Within LAK, HfMoCN (space group No. 160) is found to have a theoretical band gap of 0.0 eV.
TlDyCdCl6 (space group No. 163) was studied in r²SCAN+rVV10 (remark: 4f levels left out), where its E_hull equals 39 meV/atom, its density ρ equals 4.23 g cm⁻³ and its heat of formation with spin-orbit effects included equals -1.918 eV per atom.
Ti_{V} in scheelite scandium vanadate (site fraction 1/8) was studied in LDA (remark: doubtful: the moment doesn't fit the electron count, so bands are partly filled on this k-mesh), where its total magnetization of the cell equals 0.518 Bohr magnetons and its maximum atom-resolved spin moment equals 0.054 Bohr magnetons.
Within HSE06 with spin–orbit coupling, the Zn0.375Mg0.625S0.4375Te0.5625–InAs heterointerface, strained to InAs (110) is found to have an E_v(Zn0.375Mg0.625S0.4375Te0.5625) - E_v(InAs) of -0.645 eV, a theoretical energy gap of Zn0.375Mg0.625S0.4375Te0.5625 of 2.171 eV and a theoretical energy gap of InAs of 0.300 eV.
Within r2SCAN, the (221) Os2VGa surface (space group No. 225) is found to have a specific surface energy of 2.9 J m⁻².
Within r2SCAN, TiCrRhZn (space group F-43m) is found to have a nearest-neighbour bond length d(Cr–Zn) of 2.63 Å, a nearest-neighbour bond length d(Ti–Cr) of 2.63 Å and a nearest-neighbour bond length d(Ti–Rh) of 2.63 Å.
Nb2Mn3Te (space group No. 5) was studied in r2SCAN, where its bulk modulus K equals 126 GPa.
Within r2SCAN, LaNi2P2 (space group I4/mmm) is found to have a cell volume per atom of 15 A^3/atom. In the lab, it shows a volume of 15.47 Å³/atom (diffraction).
Within r2SCAN, SrMn7N10 (space group No. 7) is found to have a formation energy per atom of -0.3 eV per atom.
Within r²SCAN+U, TiSnNbO6 (space group No. 163) is found to have a 1D u_rms(Ti) at 298 K of 0.068 Å, a 1D u_rms(Sn) at 298 K of 0.061 Å, a 1D u_rms(Nb) at 298 K of 0.064 Å and a 1D u_rms(O) at 298 K of 0.074 Å.
zirconium (Zr) (space group No. 225) was studied in r2SCAN, where its ħω_p (intraband, unscreened) equals 6.53 eV, its lowest bulk plasmon energy equals 7.97 eV, its localized surface plasmon resonance quality factor −ε_1/ε_2 at 633 nm equals 0.31, its solar absorptance at zero transmittance equals 36 %, its luminous transmittance of a 10 nm thick film equals 25 % and its average imaginary part of the interband relative permittivity (800–2500 nm) equals 29.
Within WC, Ta5V (space group Cmmm) (+0.75% biaxial strain in the (010) plane) is found to have an average DOS within approximately ±0.2 eV of the Fermi level of 1.482 states/eV per atom.